DFT results

r2SCAN predicts that CaFeH3 (Pm-3m) has an energy of formation of -0.4 eV/atom.
r2SCAN predicts that K2MgIn6 (P-3m1) has an energy of formation of -0.2 eV/atom.
r2SCANh gives Li2MgS2 (P-3m1) an energy of formation of -1.6 eV/atom.
In experiments on Mg2V2O7 (triclinic, P-1), the formation enthalpy is -2835.9 kJ/mol (298 K). r2SCAN gives magnesium pyrovanadate (C2/m) an energy of formation of -2.8 eV/atom.
r2SCAN predicts that Mn4Fe2GaGe (P-4m2) has an energy of formation of -0.1 eV/atom.
r2SCAN predicts that Cr2WSbO8 (P2) has an energy of formation of -2.1 eV/atom.
Experiment gives Mn4Al11 (P-1) a formation enthalpy of -318.1 kJ/mol. r2SCAN gives triclinic Mn4Al11 (spin-restricted) an energy of formation of -0.2 eV/atom.
r2SCAN+U gives VBrCl2 (P-1) an energy of formation of -1.3 eV/atom.
r2SCAN+D4 gives chloryl perchlorate (Cc) an energy of formation of 0.1 eV/atom.
Measurements on LaSn3 (Pm-3m) find a formation enthalpy of -242.8 kJ/mol (powder, direct calorimetry). PBEsol gives L12 lanthanum tristannide (Pm-3m) an energy of formation of -0.7 eV/atom.
PBEsol predicts that HfTaN2 (P-6m2) has an energy of formation of -1.5 eV/atom.
r2SCAN gives L12 CoPt3 an energy of formation of -0.1 eV/atom.
PET-OMAD-S (machine-learned potential) predicts that ScTi3N4 (Pm-3m) has an energy of formation of -2.0 eV/atom.
r2SCAN gives NbBS (P-3m1) an energy of formation of -1.0 eV/atom.
PBEsol gives CeZr2O6 (Pca21) an energy of formation of -3.5 eV/atom.
rVV10 gives SnAsTe (R-3m) an energy of formation of -0.1 eV/atom.
r2SCAN+U predicts that K2MoF6 (P-3m1) has an energy of formation of -3.0 eV/atom.
r2SCAN+rVV10 gives WBe4C3 (P63/mmc) an energy of formation of -0.3 eV/atom.
r2SCAN predicts that Ba2CaB6O12 (R-3m) has an energy of formation of -2.9 eV/atom.
r2SCAN+rVV10 gives Tl5Tm2Bi3Te10 (C2/m) an energy of formation of -0.7 eV/atom.
r2SCAN gives potassium hexafluoroaurate (R-3) an energy of formation of -1.7 eV/atom.
r2SCAN gives CaAgAs (P63/mmc) an energy of formation of -0.9 eV/atom.
r2SCAN+rVV10 predicts that CaN (C2/m) has an energy of formation of -0.9 eV/atom.
PET-OMat-S (machine-learned potential) gives Nb2Mo3 (R-3m) an energy of formation of -0.1 eV/atom.